DFT results

When PbSnIn2 in I-4m2 is calculated with DFT (LDA), the electronic DOS in a window of about ±0.2 eV centered on the Fermi energy is 0.518 states/eV per atom.

We ran r2SCAN+rVV10 on TaRaKS4 in P21/m and found that its K-site Vzz is 0.75 ×10²¹ V/m², its quadrupole asymmetry parameter for potassium is 0.37, its magnitude of the K quadrupole coupling constant is 1.09 MHz, its highest K NQR frequency is 0.560 MHz, its Ra-site Vzz is -13.7 ×10²¹ V/m² and its quadrupole asymmetry parameter for radium is 0.53.

When V4Y3SrO16 in P-4m2 is calculated with DFT-r2SCAN, the elastic shear modulus is 37.8 GPa, the E-modulus is 103 GPa, the Poisson's ratio σ is 0.36, the D_calc is 4.08 g/cm^3, the incompressibility K is 119 GPa and the universal anisotropic index is 4.9.

We ran DFT-r2SCAN on NbTaCaO6 in P-31c (remark: has imaginary modes) and found that its electronic dielectric constant is 4.17, its refr. index is 2.04, its double refraction is 0.377, its below-gap reflectance is 0.117, its electronic polarizability volume is 14.7 Å³ per formula unit and its highest longitudinal-optic (LO) polar mode frequency is 737 1/cm.

We ran DFT-r2SCAN on Ce2HTe2F in P-6m2 and found that its magnitude of the Ce spin magnetic moment with spin-orbit coupling is 0.94 μB and its net spin moment μS from a spin-orbit calculation is 1.98 μB per formula unit.

When orthorhombic perovskite ScLaO3 (under uniaxial strain of -1.2% in the [010] direction) is calculated with PET-MAD-S 1.6 (machine-learned potential), the atomic volume is 13.2 A^3/atom. As measured, unstrained ScLaO3 (Pnma) has a volume of 13.31 Å³/atom (diffraction).

We ran DFT-r2SCAN on MnCoSb in Fm-3m and found that its pressure shift rate of the highest-frequency vibrational mode is 4.7 cm-1/GPa, its mode Grüneisen parameter of the highest-frequency phonon is 1.69, its minimum Grüneisen coefficient of vibrational modes with wavenumbers of at least 50 cm-1 is 0.4 and its bulk modulus B is 100 GPa.

We ran r2SCAN+rVV10 on TlGe3SbTe5 in R3m and found that its D_calc is 6.67 g/cm^3, its energy relative to competing phases is 26 meV atom⁻¹ and its cohesive energy is 3.08 eV/atom.

We ran DFT-r2SCAN on RhGeSb in P21/c and found that its N(EF) is 0.47 per eV per atom.

When Fe2Zn2OTe3 in P-4m2 is calculated with DFT-r2SCAN, the K/G is 2.90, the longitudinal wave speed cL is 3.85 km/s, the speed of sound (transverse waves) is 1.87 km/s, the mean acoustic wave velocity is 2.10 km/s, the ΘD is 221 K and the lower limit of lattice thermal conductivity is 0.52 W m-1 K-1.

When 27R-SiC (evaluated at temperature T = 300 K) is calculated with DFT-r2SCAN, the phonon frequency below which 50% of the heat is carried for a grain size of 100 nm is 298 1/cm and the phonon frequency below which 90% of the heat is carried for a grain size of 100 nm is 460 1/cm.

We ran DFT-HSE06 on Mg at an interstitial site in melt-quenched amorphous tantalum-oxygen (28.6 at.% Ta and 71.4 at.% O) (site-to-site average) (remark: this method missed its lab check; a learned potential made the glass; only 1 of 6 sites gave a value) and found that its vertical CTL (+1 → +2) vs. VBM is 3.47 eV and its Ec − E_vert(+1→+2) is 1.41 eV.